{"formula": "half-Heusler TiNiSn", "sg": "F-43m", "case": "at 2.5 GPa", "xc": "DFT-PBEsol", "CBM effective mass [m₀]": 0.74, "lab value": "TiNiSn (half-Heusler, F-43m): electron mass = 1.9 m_e (polycrystal, 1.3e+19 carriers per cm³, 298 K, density-of-states, derived from Seebeck coefficient and carrier density, minor Ti6Sn5 and Sn phases, Seebeck and Hall)"}
{"formula": "Hg₅As₂I₄", "sg": "I4̄, no. 82", "xc": "r²SCAN+rVV10", "volume per atom [Å³/atom]": 34.6}
{"formula": "beryllium telluride", "sg": "F4̄3m, no. 216", "xc": "HSE06, on the structure from r²SCAN, of the electrons alone, at long wavelengths", "birefringence Δn calculated with HSE06": 0.000, "refractive index from the HSE06 hybrid functional": 2.605, "lab value": "refractive index = 2.65 (at 589 nm)"}
{"formula": "WVN₂", "sg": "P6̄m2, no. 187", "xc": "DFT-PBEsol", "D(E) averaged from about 0.2 eV below to about 0.2 eV above EF [states/eV per atom]": 0.470, "average band velocity magnitude at EF [10⁵ m/s]": 4.501, "G_VRH [GPa]": 246.5, "E_Hill [GPa]": 606.7, "c11 [GPa]": 710.3, "c12 [GPa]": 180.7}
{"formula": "TiPdGe", "sg": "F-43m", "xc": "DFT (LDA)", "bulk elastic modulus [GPa]": 162}
{"formula": "gamma-MoC", "sg": "P-6m2", "xc": "DFT-PBEsol", "volume per atom [Å³/atom]": 10.2}
{"formula": "PtIrSbTe2", "sg": "Pna21", "xc": "r²SCAN+rVV10", "enthalpy of formation [eV atom⁻¹]": -0.32}
{"formula": "MgS₂", "sg": "Pa3̄, no. 205", "xc": "LAK", "CBM effective mass [m₀]": 0.78}
{"formula": "Rh2O3(III)-type indium sesquioxide", "xc": "DFT-PBEsol", "CBM effective mass [m₀]": 0.15, "lab value": "In2O3 (Ia-3): electron mass = 0.3 m_e (density-of-states)"}
{"formula": "CuBr, doped with 10^16 cm⁻³ Li, grown at 350 °C with anion share 0.69", "xc": "VASP (PBEsol with hybrid band edges)", "log₁₀ of the hole density in cm⁻³": 16.04, "acceptor energy level [eV]": 0.238, "μ − μ_sat [eV]": -0.751}
{"formula": "1T-HfSe2", "sg": "P-3m1", "xc": "PBE+D3(BJ)", "computed Eg^dir [eV]": 1.379, "lab value": "smallest direct gap = 2.02 eV (1T, reflectivity)"}
{"formula": "Y₄B₅C₄", "sg": "Immm, no. 71", "xc": "linear response in r²SCAN", "electron-phonon coupling constant": 0.62}
{"formula": "anticotunnite caesium selenide", "xc": "DFT-HSE06", "computed E_gap [eV]": 2.76}
{"formula": "Ir₃Rh", "sg": "C2/m, no. 12", "xc": "PET-OMat-S (machine-learned potential)", "enthalpy of formation [eV atom⁻¹]": -0.02}
{"formula": "Na2BeF4", "sg": "Fddd", "xc": "DFT-r2SCAN", "enthalpy of formation [eV atom⁻¹]": -3.25}
{"formula": "Bi₂Te₂Se", "sg": "R3m, no. 160", "xc": "PBE+D3", "computed E_gap [eV]": 0.40, "lab value": "Bi2Te2Se (R-3m): band gap = 0.3 eV (n-type)"}
{"formula": "Ti₃Mn₈Al₅", "sg": "I4/mmm, no. 139", "xc": "DFT-r2SCAN", "highest magnetic moment on any atom [μ_B]": 3.15, "μ0M [T]": 1.00, "absolute spin polarisation at the Fermi level [%]": 2}
{"formula": "Li₂AuZn", "sg": "F4̄3m, no. 216", "xc": "DFT-r2SCAN", "spectral width of the transparent region above the lowest plasmon frequency [eV]": 0.00, "photon-energy span of the hyperbolic band [eV]": 0.00, "CIELAB chroma": 10, "L* colour parameter": 94, "redness (a*)": -1, "yellowness (b*)": 10}
{"formula": "β-mercuric sulfide", "sg": "F4̄3m, no. 216", "xc": "DFT-PBEsol", "remark": "doubtful", "average linear thermal expansion coefficient at 300 K [10⁻⁶/K]": 2.854, "Grüneisen parameter at 300 K": 0.338, "lab value": "linear thermal expansion coefficient = 7.7 10⁻⁶/K (zincblende, 300 K)"}
{"formula": "2H-tin(IV) sulfide", "sg": "P3̄m1, no. 164", "case": "+1.6% biaxial strain in the (0001) plane", "xc": "r²SCAN+D3(BJ)", "volume per atom [Å³/atom]": 23.4}
{"formula": "B1 lead sulphide", "case": "+2.4% uniaxial strain along [001]", "xc": "PBE+SOC", "energy relative to the unstrained structure [meV/atom]": 5.282, "σ_uniaxial (tensile > 0) [GPa]": 2.527}
{"formula": "body-centered cubic tantalum metal", "xc": "DFT-PBEsol", "volume per atom [Å³/atom]": 17.7, "lab value": "volume = 18.06 Å³/atom (diffraction)"}
{"formula": "rock-salt scandium mononitride", "xc": "DFT-PBEsol", "bulk elastic modulus [GPa]": 215, "lab value": "bulk modulus = 221 GPa (powder, synchrotron XRD in a diamond anvil cell to 53.9 GPa)"}
{"formula": "HfZrTiSiO₈", "sg": "P2, no. 3", "case": "-2% biaxial strain in the (100) plane", "xc": "DFT-PBE", "computed E_gap [eV]": 2.67}